DFT results

## TiSe2 (P6_3/mmc, #194)
HSE06+D3 results
formation enthalpy: -1.14 eV/atom

## Li3PrBi2 (P-3m1, #164)
PBEsol results
PBEsol orientation-averaged coefficient of linear thermal expansion α at 300 K in the full quasiharmonic approximation: 23.3 10⁻⁶/K
PBEsol percentage of the other modes' thermal expansion cancelled at 300 K by phonons that stiffen on expansion: 0.0 %
adiabatic temperature rise per unit pressure at 300 K (PBEsol): 11.4 K/GPa

## beta-BeO
r²SCAN0 results
volume: 7.0 Å³/atom
observed: volume 6.97 Å³/atom (diffraction)

## LiLuO2 (P3m1)
PBE0 results
formation enthalpy: -2.99 eV/atom

## MnFe2N (I4/mmm, #139)
r2SCAN results
magnetic moment: 0.48 μB/atom

## ZnHg3Se4 (P-43m, #215)
Stillinger-Weber (force field) results
volume: 26.7 Å³/atom

## SnS2, 2D sheet
PET-MAD-S 1.6+D3(BJ) (machine-learned potential) results
average in-plane Young's modulus of the sheet: 69.33 N/m

## BeFeGaO4 (P2_1/m, #11)
r²SCAN+U results
formation enthalpy: -2.16 eV/atom

## Li2MgH4 (Pbam)
r2SCAN results
formation enthalpy: -0.36 eV/atom

## NaN3 (R-3m, #166)
PBEsol results
electron effective mass: 1.48 mₑ

## NaCaSb3O9 (R-3, #148)
PBEsol results
area-averaged γ of the equilibrium crystal shape (ECS): 0.55 J/m²
dominant facet family's share of the equilibrium crystal shape (ECS) area: 56 %
flatness of the crystal's equilibrium form: 4.08
elongation of the equilibrium crystal shape: 1
sphericity Ψ of the equilibrium particle shape: 0.69
nanoparticle formation energy (size 5 nm): -1.760 eV/atom

## Sb2TeI (R-3m, #166)
r²SCAN+rVV10 results
formation enthalpy: -0.18 eV/atom

## PbS2 (P4_2/mnm, #136)
r2SCAN results
remark: doubtful
formation enthalpy: 0.05 eV/atom

## ScGaO3 (R3m, #160)
DD-r²SCANH with spin-orbit coupling results
offset of the lowest direct gap above the band gap computed with DD-r²SCANH: 0.00 eV

## zinc-blende GaP, P = 2 GPa
PBE results
volume: 20.5 Å³/atom
observed: GaP (F-43m) at ambient pressure: volume 20.24 Å³/atom (diffraction)

## cubic InP (F-43m, #216), +1% [111] uniaxial strain
PET-OMat-S+D3(BJ) (machine-learned potential) results
wavenumber of the lowest-lying optical phonon at the Brillouin zone centre (negative if imaginary): 293.1 cm-1

## TaW2Nb (Pmmm, #47)
PET-OMAD-S (machine-learned potential) results
volume: 16.5 Å³/atom

## Sr3MnO4 (Fmmm, #69)
r²SCAN+U results
magnetic moment: 0.00 μB/atom

## Si with 30% Ge, doped with 10^20 cm⁻³ Ga, grown at 900 °C
VASP (PBEsol) results
log10 of the p-type carrier density in 1/cm³: 20.00
acceptor ionization energy EA: 0.0277 eV
log10 of the solubility limit in cm⁻³: 20.42
supersaturation (μ − μ_sat): -0.164 eV

## BaCu2As2 (I4/mmm, #139), wavelength: 555, thickness: 10
PBEsol results
b* value: 10
chroma: 11
flat-surface solar absorptance: 50 %
visible light transmission (VLT) at 10 nm film thickness: 43 %
width of the photon-energy range with indefinite permittivity: 0.32 eV
ΔR between polarizations at 555 nm: 10 points

## (001) BaLa3Al4Ge2 surface (Amm2, #38)
RPBE results
dissociative adsorption barrier of gas-phase NH3 (RPBE): 0.51 eV
RPBE activation energy for NH3* dissociation: 0.95 eV
RPBE transition-state energy for NH3 dissociation: 0.51 eV
ΔE_ads of undissociated NH3 at the RPBE level: -0.43 eV
E_ads(dissociated NH3, adjacent fragments, RPBE): -0.78 eV

## α-PtO2 (P-3m1, #164)
r²SCAN+D4 results
minimum vertical separation between the two highest valence bands near the VBM: 1.31 eV
mh* along the lightest direction: 2.04 mₑ
hole effective mass in the heaviest direction: 6.82 mₑ
splitting between the top two valence bands at the VBM: 1.85 eV

## ZnCl2 (Pna2_1, #33)
r²SCAN+rVV10 results
formation enthalpy: -1.42 eV/atom
observed: formation enthalpy -415.1 kJ/mol (at 298 K)

## Be incorporated in a 25-nanometer Ga20In16N36 film
VASP (PBE+U) results
trap energy ET − EV: 0.8178 eV
log10 of the SRH recombination lifetime: -9.23 s
log₁₀ of the internal quantum efficiency ηi at J = 10 A/cm²: -2.46 %

## half-Heusler ScNiSb, ε_biax = +1% in the (111) plane, all other strains zero
GW (G0W0@PBEsol) results
theoretical bandgap energy: 0.56 eV
observed: unstrained ScNiSb (F-43m): band gap 0.38 eV (Arrhenius fit of resistivity)

## HfCd (P4/nmm, #129)
r2SCAN results
volume: 21.2 Å³/atom

## Zr3Ni3Sb4 (I-43d, #220)
r²SCAN+rVV10 results
magnetic moment: 0.00 μB/atom

## LuNiGa2 (Cmcm, #63)
r2SCAN results
flat-surface solar absorptance: 44 %
plasmonic FOM (−Re ε/Im ε) at 633 nm: 0.12
R at 633 nm: 60 %
visible light transmission (VLT) at 10 nm film thickness: 24 %
ΔR between polarizations at 633 nm: 7 points
avg. imaginary dielectric constant from band-to-band transitions (800–2500 nm): 25.8

## tetragonal TlInSe2 (I4/mcm)
r2SCAN results
volume: 28.9 Å³/atom
observed: volume 27.77 Å³/atom (diffraction)

## MoCu (P4/nmm, #129)
PBEsol results
wavenumber of the lowest-lying optical phonon at the Brillouin zone centre (negative if imaginary): 75.07 cm-1

## chalcopyrite CuAlTe2, gap: HSE06, wavelength: 800, thickness: 500
r²SCAN with independent particles and HSE06's gap, where absorption reaches 1 per μm results
photon energy at α = 1 × 10⁴ cm⁻¹: 2.30 eV

## gray tin (Sn), biaxially strained by -1.2% in the (111) plane
PBE results
volume: 35.9 Å³/atom
observed: unstrained Sn (Fd-3m): volume 34.19 Å³/atom (diffraction)